DFT results

Within r2SCAN+rVV10 and r2SCAN, Ag$_{3}$NbSe$_{2}$S$_{2}$ (space group #35) is found to have a stiffness coefficient c$_{44}$ of 6.4 GPa, a stiffness coefficient c$_{55}$ of 5.9 GPa and a stiffness coefficient c$_{66}$ of 22.3 GPa.

intermetallic Ti$_{2}$V$_{2}$Mo (space group #12) was studied in DFT (r2SCAN), where its Fermi-level density of states equals 1.25 per eV per atom.

ordered Sb$_{2}$Te$_{1.5}$Se$_{1.5}$ (space group #8) was studied in r2SCAN+rVV10, where its energy per unit area required to peel a layer from the bulk equals 19.5 meV Å⁻².

CrC$_{6}$O$_{6}$ (space group #62) was studied in B3LYP (remark: it relaxed far from the starting structure), where its V/N equals 31.3 Å³ per atom. In the lab, it shows a volume of 15.90 Å³/atom (diffraction).